Experiment gives unstrained NaNbO3 (Pbcm) a smallest direct gap of 4.45 eV (295 K, spectroscopic ellipsometry). ilmenite-type NaNbO3 [R-3] (-2% biaxial strain in the (0001) plane) was studied in DFT-PBEsol, where its theoretical smallest direct gap equals 4.205 eV. monoclinic Pd4CuAgSn8 [C2/m] was studied in DFT-PBEsol, where its volume equals 21.0 Å³/atom. Within DFT-r2SCAN, monoclinic TaMoC [C2/m] is found to have a mean Bader charge (Ta) of 1.21 e, a mean Bader charge (Mo) of 0.55 e and a mean Bader charge (C) of -1.75 e. triclinic Rb4CuSi2O7 [P-1] was studied in DFT-HSE06, where its sizes of the largest moments within atomic spheres (Cu) equals 0.69 μB.